First-principles data

PBEsol gives CaYCo (space group Cmcm) (no spin) an atomic volume of 26 A^3/atom.
r2SCAN predicts that orthorhombic CaNi5Zn7 (space group Imm2) has an atomic volume of 14 A^3/atom.
r2SCAN predicts that rhombohedral Nb6Si (space group R-3m) has an atomic volume of 17 A^3/atom.
r2SCAN predicts that rhombohedral Ba3ZnO4 (space group R-3c) has an atomic volume of 19 A^3/atom.
r2SCAN predicts that cubic Mg7Bi (space group Fm-3m) has an atomic volume of 23 A^3/atom.
r2SCAN gives B20 PtAl (space group P213) (+1.6% biaxial strain in the (111) plane) an atomic volume of 15 A^3/atom.
r2SCAN predicts that orthorhombic Tb2Ni2Zn (space group Immm) has an atomic volume of 18 A^3/atom.
PBEsol gives tetragonal VPd2Au (space group P4/mmm) (-1.5% axial strain in the [100] direction) an atomic volume of 15 A^3/atom.
r2SCAN gives monoclinic TiTa3Mo (space group Cm) an atomic volume of 17 A^3/atom.
PET-OMat-S (machine-learned potential) predicts that orthorhombic ScTi3Si2 (space group Fmm2) has an atomic volume of 17 A^3/atom.
r2SCAN gives monoclinic Ba3Ag3Ga (space group C2/m) an atomic volume of 33 A^3/atom.
PBEsol predicts that tetragonal RbNaMg2P2 (space group P4mm) has an atomic volume of 25 A^3/atom.
r2SCAN+rVV10 predicts that U(HPO3)2 (space group P-3m1) has an atomic volume of 14 A^3/atom.
r2SCAN gives monoclinic Sc3ReO (space group C2/m) an atomic volume of 16 A^3/atom.
r2SCAN+D3(BJ) predicts that AuCd-type NbPt (-1.6% axial strain in the [001] direction) has an atomic volume of 16 A^3/atom.
r2SCAN+rVV10 gives hexagonal K6WP4 (space group P6_3mc) an atomic volume of 31 A^3/atom.
MS2 gives orthorhombic Dy4GaSbS9 (space group Aea2) an atomic volume of 22 A^3/atom. As measured, Dy4GaSbS9 (Aea2) has a volume of 21.73 Å³/atom (293 K, diffraction).
PBEsol predicts that monoclinic Ge3SnO8 (space group P2/m) has an atomic volume of 10 A^3/atom.
r2SCAN predicts that cubic Ti3In (space group Pm-3m) has an atomic volume of 18 A^3/atom.
r2SCAN+U predicts that rhombohedral K4CeAc3O8 (space group R-3m) has an atomic volume of 20 A^3/atom.
HSE06 predicts that tetragonal La2AgO4 (space group I4/mmm) has an atomic volume of 15 A^3/atom.
r2SCAN+rVV10 gives rhombohedral NaHCl2 (space group R-3m) an atomic volume of 22 A^3/atom.
PET-OMat-S+D3(BJ) (machine-learned potential) predicts that trigonal HfSnS4 (space group P-3m1) has an atomic volume of 22 A^3/atom.
r2SCAN predicts that TmAgS2 (space group I41md) has an atomic volume of 21 A^3/atom.
r2SCAN predicts that trigonal CoCu2 (space group P-3m1) has an atomic volume of 11 A^3/atom.
r2SCAN+rVV10 gives trigonal Li3Sb(OH)6Cl2 (space group P321) an atomic volume of 11 A^3/atom.
LDA+U gives tetragonal LaNi2Si2 (space group I4/mmm) an atomic volume of 16 A^3/atom.
r2SCAN+rVV10 gives orthorhombic CH3SnNO (space group Pnma) an atomic volume of 13 A^3/atom.
r2SCAN predicts that La2Ti4Pd3Rh (space group Amm2) has an atomic volume of 21 A^3/atom.
PBEsol gives tetragonal Fe3Ir (space group P4/mmm) an atomic volume of 12 A^3/atom.
PBEsol gives monoclinic Mg3CdRh4Ge2 (space group Cm) an atomic volume of 17 A^3/atom.
PET-OMAD-S (machine-learned potential) predicts that orthorhombic zinc tungsten oxide (space group Pnc2) has an atomic volume of 11 A^3/atom. Experimentally, ZnWO4 (P2/c) has a volume of 11.03 Å³/atom (diffraction).